{"compound": "Sm₅Ga₃", "space_group": "#130", "experimental value": "volume = 26.99 Å³/atom (293 K, diffraction)", "method": "DFT (r2SCAN)", "V/N [A^3/atom]": 27.1}
{"compound": "ordered CdTe₀.₅Se₀.₅", "space_group": "#156", "system": "free holes", "method": "r2SCAN + spin-orbit coupling", "remark": "The undoped crystal's own electrons and holes change the coefficient by 10 μV/K or more up to 10¹⁸ per cm³ at 600 K and up to 10¹⁹ at 900 K, and the second set's often at heavier doping and lower temperature too. Those values, of which some even have their sign reversed, hang on the gap, and on giving electrons and holes the same relaxation time. r2SCAN usually makes a gap too narrow. HSE06 gives these bands a gap of 0.78 eV", "thermoelectric power at 600 K and a carrier density of 1e+18 cm⁻³ [μV/K]": 441, "thermoelectric power at 600 K and a carrier density of 1e+19 cm⁻³ [μV/K]": 318, "thermoelectric power at 600 K and a carrier density of 1e+20 cm⁻³ [μV/K]": 151, "thermoelectric power at 600 K and a carrier density of 1e+21 cm⁻³ [μV/K]": 53}
{"compound": "SrFeNiP₂", "space_group": "#119", "method": "r2SCAN + spin-orbit coupling", "anisotropy constant K [MJ/m³]": -0.15, "magneto-crystalline anisotropy energy E_MCA [meV per magnetic atom]": -0.081}
{"compound": "Y₅Mg₄Hf", "space_group": "#123", "method": "DFT (r2SCAN)", "bulk modulus [GPa]": 47}